r2SCAN+rVV10 gives monoclinic potassium neptunium vanadium sulfide K2Np2VS6 in C2/m an effective density of valence states at 300 K of 2.5e+20 per cm³, a distance to the next valence band of its spin of 0.10 eV and a distance to the valence top of the other spin of 1.63 eV.

r2SCAN predicts that tetragonal KMgCl3 (potassium magnesium trichloride) in P4/mbm has an electronic permittivity of 2.67, an ionic permittivity of 7.57, a refractive index of 1.63, a birefringence of 0.003, a reflectance below the gap of 0.058 and an electronic polarisability of 10.3 Å³ per formula unit.

LDA gives GaGeSb2 in R-3m a volume of 23 Å³ per atom.

r2SCAN+rVV10 gives monoclinic potassium chromium neptunium sulfide K2CrNp2S6 in C2/m an energy above hull of 70 meV/atom, a cohesive energy of 4.72 eV/atom, a density of 4.58 g/cm³ and a formation energy with spin-orbit coupling of -1.619 eV/atom.

r2SCAN+rVV10 gives Fm-3m Ag(111) on P63/mmc Na3P(0001) a shortest distance across of 2.65 Å and an interface dipole of 2.71 eV.

r2SCAN+U+rVV10 gives Mn2Sb3O5I3 in P-1 a distance to the next valence band of its spin of 0.18 eV.

r2SCAN+rVV10 with HSE06 band edges gives the point defect Br_Te in rhombohedral Te (tellurium) in R-3 (remark: further charges may be stable) a transition level above valence band (+1/-1) of 0.44 eV and a transition level below conduction band (+1/-1) of 0.45 eV.

r2SCAN predicts that Ti2In2N in R-3m has a bulk modulus of 116 GPa.

r2SCAN+U predicts that the (10-11) surface of Sr3Cr2MoO9 in P-3m1 (ending in SrO over CrO2, SrO and MoO2, from the bulk band edges) has a surface electron affinity of 2.9 eV.

optB88-vdW gives Os in P63/mmc an elastic constant C33 of 803 GPa, an elastic constant C44 of 245 GPa and an elastic constant C66 of 246 GPa. Experimentally, it has a C33 of 819.9 GPa (single crystal, 300 K), a C44 of 270 GPa (single crystal) and a C66 of 268 GPa (single crystal).

r2SCAN+rVV10 with HSE06 band edges gives tetragonal Cs2HgO2(101)/rhombohedral La2GeI2(0001) a valence offset (film less substrate) of -0.319 eV and a conduction offset (film less substrate) of 2.45 eV.

r2SCAN predicts that monoclinic bismuth tin oxide Bi5Sn2O12 in C2/m has a field gradient Vzz (Sn) of 7.91 ×10²¹ V/m² and a field gradient's asymmetry (Sn) of 0.26.

PBEsol gives hexagonal AlC2Nb4P in P-6m2 a lowest optical phonon at the zone centre (negative if imaginary) of 105.8 cm⁻¹, a resistivity from phonons at 300 K (in the basal plane) of 15.92 μΩ cm, a resistivity from phonons at 300 K (along c) of 59.36 μΩ cm, an electron-phonon coupling constant λ of 0.387 and an electrons' mean free path at 300 K of 7.527 nm.

r2SCAN+U+rVV10 gives monoclinic copper palladium fluoride CuPd2F6 in C2/c a largest spin moment within a sphere of 0.72 μB.

r2SCAN+rVV10 gives MnTa2S6 in C2/m an energy above hull of 48 meV/atom, a cohesive energy of 5.32 eV/atom, a density of 5.76 g/cm³ and a formation energy with spin-orbit coupling of -1.031 eV/atom.

r2SCAN+rVV10 predicts that amorphous Sn57In20Ga14Al9 oxide (remark: a learned potential made the glass) has a density of 6.30 g/cm³.

r2SCAN+U gives cubic Mn7NaO12 a colour CIELAB (L*) of 50, a colour CIELAB (a*) of 5, a colour CIELAB (b*) of -3 and a colour CIELAB (C*) of 6.

r2SCAN shifted to the HSE06 gap gives orthorhombic Ba5O4S8V2 in Cmce a refractive index at long wavelengths of 2.23, an electronic permittivity of 4.98, a refractive index at 589 nm of 2.42, a birefringence at long wavelengths of 0.309, a birefringence at 589 nm of 0.456 and an onset of direct absorption at 1 per μm of 2.29 eV.

PBEsol gives rhombohedral calcium nickel silicide CaNiSi2 in R-3m a volume of 17 Å³ per atom.

r2SCAN and r2SCAN+rVV10 gives rhombohedral LaSbSrTe in R3m (remark: signs depend on the cell's orientation) a Pockels coefficient (r33) of -2.10 pm/V, a Pockels coefficient (r13) of -1.67 pm/V, a Pockels coefficient (r51) of -0.85 pm/V and a Pockels coefficient (r22) of -0.72 pm/V.

r2SCAN+U predicts that Na6Co(SO4)4·4H2O in P-1 has an energy above hull of 0.0 meV/atom and a density of 2.61 g/cm³.

r2SCAN gives orthorhombic barium platinum germanide Ba2PtGe in Amm2 a field gradient Vzz (Ge) of 2.24 ×10²¹ V/m², a quadrupole coupling size (Ge) of 10.6 MHz and a highest NQR line (Ge) of 1.68 MHz.

r2SCAN+rVV10 gives C4H14Cl2N2 in P21/c an electrons per atom (filled shells, C 2p) of 3.0, a band centre from the valence band top (filled shells, C 2p) of -4.28 eV, an electrons per atom (filled shells, H 1s) of 0.6, a band centre from the valence band top (filled shells, H 1s) of -5.22 eV, an electrons per atom (filled shells, N 2p) of 3.9 and a band centre from the valence band top (filled shells, N 2p) of -7.07 eV.

PBEsol predicts that the neutral point defect V_Co in tetragonal intermetallic TiCo2Ni in P4/mmm (32-atom supercell) has a density of states within about 0.4 eV of the Fermi level of 1.004 states/eV per atom, a spin polarisation near the Fermi level of -44.30 %, a net spin moment of the cell of 12.04 μB and a largest spin moment on one atom of 1.030 μB.